When orthorhombic Na2ZnPb (Cmcm) is calculated with r2SCAN with spin-orbit coupling, the inversion energy by r2SCAN (negative if inverted) is -0.01 eV.
We ran r²SCAN on CuHg2GaO4 (P2/m) and found that its calculated band gap is 0.00 eV.
When Mg3Ni18Pt2B6 (Immm) (close pair) is calculated with GGA-PBEsol (remark: doubtful), the density of states within about 0.4 eV of the Fermi level is 0.721 states/eV per atom.
We ran r²SCAN on triclinic NaAgAs2S4 (P1) and found that its electronic permittivity is 8.10, its lowest optical vibration at Γ is 39 cm⁻¹, its highest vibration at Γ, with the longitudinal shift is 388 cm⁻¹ and its mean frequency of the polar vibrations is 77 cm⁻¹.
When tetragonal ReGaSi (I4mm) is calculated with r²SCAN, the density is 11.54 g/cm³, the energy above competing phases is 7 meV/atom and the cohesive energy is 5.29 eV/atom.
When monoclinic Ca2MnOsO6 (P2_1/c) is calculated with r²SCAN, the largest altermagnetic splitting is 0.10 eV, the mean altermagnetic splitting is 0.023 eV and the lead of the best altermagnetic order over the best other is 17.6 meV per magnetic atom.
When a sheet of Re3Se4Cl (P-1) (2 layers) is calculated with optB88-vdW (remark: doubtful: it includes the strain energy of another functional's geometry), the cleavage energy is 0.43 J/m².
We ran r²SCAN on hexagonal Ti3Mo2Si3 (P6_3/mcm) and found that its density is 5.79 g/cm³, its energy above competing phases is 39 meV/atom, its cohesive energy is 5.59 eV/atom and its states at Fermi level is 0.43 per eV per atom.
We ran r²SCAN on YPt4Cd (F-43m) and found that its formation energy is -0.88 eV per atom.
When rock-salt CsCl (Fm-3m) is calculated with PBE+D3, the energy relative to the CsCl type structure is -1.37 meV/atom.
When orthorhombic CsLuCdTe3 (Cmcm) is calculated with HSE, the calculated band gap is 2.18 eV.
When B1 BaSe (+0.75% (001) biaxial strain) is calculated with MS2, the energy relative to the unstrained cell is 1.164 meV/atom and the mean in-plane stress, positive in tension is 0.706 GPa.
When monoclinic Pt2SSeTe2 (Pm) (-1% (001) biaxial strain) is calculated with LDA, the density of states within about 0.2 eV of the Fermi level is 0.332 states/eV per atom.
We ran r2SCAN+rVV10 on orthorhombic Cd2ZnTe3 (Imm2) and found that its volume is 32.3 Å³ per atom.
When orthorhombic Mg2Zn2S3Se (Pmm2) is calculated with r²SCAN, the mean electron effective mass is 0.22 electron masses.
We ran HSE on tetragonal CsBa2I4Cl (I4/mcm) and found that its calculated least direct gap is 4.57 eV.
We ran HSE on tetragonal ordered Sc0.5In0.5N (P4/mmm) (at 12 GPa) and found that its calculated smallest direct gap is 2.210 eV.
When tetragonal Cr5B3 (I4/mcm) (compare: mixture) is calculated with LDA against the same mixture, the energy in LDA above the mixture of its competing phases is -23 meV per atom.
We ran GGA-PBE on 3C-SiC (at 4 GPa) and found that its shear modulus (Hill average) is 190.7 GPa, its Young's modulus (Hill average) is 447.3 GPa, its elastic constant C11 is 399.6 GPa, its elastic constant C12 is 142.2 GPa and its elastic constant C44 is 248.2 GPa. In experiments on SiC (cubic, F-43m) at ambient pressure, the C11 is 390 GPa and the C44 is 256 GPa. In experiments on SiC (β, F-43m) at ambient pressure, the shear modulus is 168 GPa (single crystal, unrelaxed, resolved on {111}<110> slip system, from measured elastic constants), the Young's modulus is 410 GPa (whisker) and the C12 is 142 GPa (single crystal, 298 K).
When hexagonal CdTe is calculated with GGA-PBE, the density is 5.50 g/cm³, the energy above competing phases is 3 meV/atom and the cohesive energy is 2.04 eV/atom. As measured, it has a density of 5.9 g/cm³ (wurtzite, 300 K). As measured, CdTe (β, F-43m) has a cohesive energy of 2.08 eV per atom (298 K).
When In2Ga3AlN6 (Cm) (-3% biaxial strain in the (001) plane) is calculated with HSE06@PBE, the calculated band gap is 2.17 eV.
We ran r2SCAN+D4 on orthorhombic GeS (Cmcm) and found that its volume is 24.2 Å³ per atom. In experiments on GeS (Pnma), the volume is 20.48 Å³/atom (diffraction).
We ran r2SCAN+rVV10 on cubic CaIn2O4 (Fd-3m) and found that its net magnetic moment is 0.00 μB per atom.
We ran r2SCAN+U, scaled to measurement on monoclinic BaMgZnCl6 (Pc) and found that its energy of Mn²⁺'s emission from r2SCAN+U is 1.92 eV.